Q: What does r2SCAN+rVV10 give for Cs3Ta3O6(BO3)2 in P31m, No. 157?
A: The cell volume per atom is 13.8 Å3/atom.

Q: What does DFT-PBEsol give for NaMgSb in P4/nmm, No. 129?
A: The cell volume per atom is 27.0 Å3/atom.
Measurements on it find a volume of 27.57 Å³/atom (diffraction).